First-principles data

Formula & Space group & Case & Theory & Remark & Result & experiment \\
\hline
LaCu$_4$F$_{12}$ & Immm & - & r²SCAN & - & density 4.47 g/cm³; energy above competing phases 48 meV/atom; cohesive energy 4.14 eV/atom; states at Fermi level 0.20 per eV per atom & - \\
anatase titanium dioxide & - & - & a calculation of effective masses (r2SCAN on HSE06's structure, without spin-orbit coupling) & - & mean hole mass in r2SCAN 1.71 mₑ; density-of-states mass of the electrons 0.94 mₑ; electron mass in the lightest direction 0.46 mₑ; electron mass in the heaviest direction 4.25 mₑ; electrons' distance to the next band at their edge 0.72 eV; density-of-states mass of the holes 4.25 mₑ & hole mass 0.8 m_e (anatase), electron mass 1 m_e (anatase, smallest effective mass, slightly oxygen-deficient) \\
TlGe3TeI5 & P3m1 & - & HSE06 with spin-orbit coupling & - & Rashba coefficient of the conduction edge in HSE06 0.43 eV Å; Rashba coefficient of the valence edge in HSE06 0.28 eV Å; overall share of the conduction edge's spins on one axis in HSE06 50 %; excess of the least direct gap over the band gap with spin-orbit coupling in HSE06 0.00 eV; overall share of the valence edge's spins on one axis in HSE06 50 %; valley splitting of the valence edge in HSE06 0.000 meV & - \\
HfTi$_2$Os$_3$ & P4/mmm & - & r²SCAN & - & volume 15 Å³/atom & - \\
Y$_4$CS$_3$ & I4/mmm & - & r²SCAN & - & density 4.77 g/cm³; energy above competing phases 62 meV/atom; states at Fermi level 0.29 per eV per atom & - \\
W$_2$IrCu & Pmm2 & - & SevenNet-l3i5 (machine-learned potential) & - & lowest optical phonon at the zone centre (negative if imaginary) 49.98 cm⁻¹ & - \\
OsSe2 & Pa-3 & - & GGA-PBE & - & volume 18 Å³/atom & volume 17.52 Å³/atom (diffraction) \\
antifluorite beryllium carbide & - & biaxial ε$_∥$ = +0.8%, (001) plane & HSE06@PBE & - & computed band gap 1.8 eV & - \\
CsScMo$_2$O$_8$ (cesium scandium molybdate) & P$\bar{3}$m1 & - & r²SCAN & - & formation energy -2.6 eV/atom & - \\
NaOCN (sodium cyanate) & Pnma & - & GGA-PBE & - & bulk modulus 24 GPa & - \\
cubic perovskite CsHgF3 & Pm-3m & at 5 GPa & HSE06@PBE & - & computed smallest direct gap 5.400 eV & - \\
Fe$_3$Co$_4$Cu & Im$\bar{3}$m & - & r²SCAN & - & density 8.56 g/cm³; energy above competing phases 82 meV/atom; cohesive energy 4.68 eV/atom; states at Fermi level 0.40 per eV per atom & - \\
Nb$_4$CoGe$_3$ & I4/mcm & - & r²SCAN & - & formation energy -0.4 eV/atom & - \\
cubic BAs & F-43m & +2.25% biaxial strain in the (001) plane & GGA-PBEsol & - & volume 14 Å³/atom & unstrained BAs (F-43m): volume 13.63 Å³/atom (diffraction) \\
HfNbSi & P3m1 & - & r²SCAN & - & lowest optical phonon at the zone centre (negative if imaginary) 143.0 cm⁻¹; resistivity from phonons at 300 K (in the basal plane) 23.39 μΩ cm; resistivity from phonons at 300 K (along c) 49.60 μΩ cm; electron-phonon coupling constant λ 0.454; electrons' mean free path at 300 K 4.620 nm & - \\
BaThIr2N2 & P-4m2 & - & r²SCAN & - & lowest plasma frequency of any direction 0.90 eV; highest plasma frequency of any direction 5.39 eV; root-mean-square Fermi velocity 7.19 10⁵ m/s; resistivity times mean free path 18.9 10⁻¹⁶ Ω m²; resistivity times mean free path, along the best axis 12.9 10⁻¹⁶ Ω m²; resistivity times mean free path, along the worst axis 304.5 10⁻¹⁶ Ω m² & - \\
NdInS2 & Fd-3m & - & r2SCAN+rVV10 & - & volume 27 Å³/atom & - \\
YSi2 & P6/mmm & - & r²SCAN & - & density 4.20 g/cm³; energy above competing phases 96 meV/atom; cohesive energy 5.03 eV/atom; states at Fermi level 0.61 per eV per atom & density 4.265 g/cm³ (hexagonal, X-ray) \\
monoclinic FeAsO4 & P21/c & - & r2SCAN+U & - & density 4.30 g/cm³; energy above competing phases -31 meV/atom & density 4.32 g/cm³ (monoclinic, single crystal, specific gravity) \\
NaTl$_3$Te$_4$ & I422 & - & r2SCAN+rVV10 & - & highest vibration at Γ, without the longitudinal shift 154 cm⁻¹; lowest optical vibration 28 cm⁻¹; frequency of Na in step with its own copies 75 cm⁻¹ & - \\
TlAlTe2 & Pnma & no spin & r²SCAN & - & formation energy -0.5 eV/atom & - \\
NaSrP & P-62m & - & r2SCAN, averaged at 300 K & - & mean hole mass 0.54 mₑ & - \\
AlB2-type ScB2 & P6/mmm & at 5 GPa & r²SCAN & - & volume 10 Å³/atom & ScB2 (P6/mmm) at ambient pressure: volume 10.08 Å³/atom (diffraction) \\
Ti$_3$InH & R$\bar{3}$m & - & r²SCAN & the magnetic order is undecided & largest atomic moment 0.08 μB; magnetisation 0.07 T; size of the spin polarisation at Fermi level 10 %; lead of parallel spins over the best other order 1.5 meV per magnetic atom & - \\
α-quartz SiO2 & P3221 & -1% biaxial strain in the (0001) plane & PBE0@PBE & - & computed band gap 8.3 eV & unstrained SiO2 (quartz, P3121): band gap 9.0 eV (approximate) \\
SrMgZnTe & F$\bar{4}$3m & - & r2SCAN+rVV10 & - & density 4.54 g/cm³; energy above competing phases 697 meV/atom; cohesive energy 2.37 eV/atom; states at Fermi level 0.80 per eV per atom & - \\
AgCuTi$_2$ & P3m1 & - & r²SCAN & - & density of states within about 0.2 eV of the Fermi level 0.743 states/eV per atom; mean Fermi velocity 1.977 10⁵ m/s; Drude plasma energy (mean over directions) 2.014 eV; Drude plasma energy (in the basal plane) 2.093 eV; Drude plasma energy (along c) 1.846 eV; resistivity times mean free path, ρλ (mean over directions) 26.07 10⁻¹⁶ Ω m² & - \\
K$_2$SrMgI$_4$Br$_2$ & Cmc2$_1$ & - & r²SCAN & - & volume 42 Å³/atom & - \\
ZrICl & P2$_1$/m & - & a calculation of effective masses (r2SCAN on HSE06+D3's structure, without spin-orbit coupling) & - & hole mass in the lightest direction 0.59 mₑ; hole mass in the heaviest direction 1.50 mₑ; density-of-states mass of the holes 1.38 mₑ; holes' distance to the next band at their edge 0.77 eV; holes' least distance to the next band, among the states near their edge 0.60 eV & - \\
Ca$_3$C$_3$Cl$_2$ & Cmcm & - & the Bethe-Salpeter equation (on r2SCAN's bands) & - & binding energy of the lowest singlet exciton by the Bethe-Salpeter equation 0.507 eV; height of the first bright exciton above the lowest singlet 279 meV; total oscillator strength of the first bright exciton 0.68 per nm³; best-polarised oscillator strength of the first bright exciton 2.0 per nm³; height of the lowest singlet exciton above the lowest triplet 89.7 meV & - \\
Na2CdGe2S6 & Fdd2 & - & r2SCAN+rVV10 & - & density 3.18 g/cm³; energy above competing phases 15 meV/atom; cohesive energy 3.54 eV/atom & Na2CdGe2S6 (monoclinic, Cc): density 3.121 g/cm³ (calculated from X-ray cell) \\
PbHf$_2$O$_5$ & Amm2 & - & GGA-PBE & - & density 9.23 g/cm³; energy above competing phases 55 meV/atom; cohesive energy 6.74 eV/atom & - \\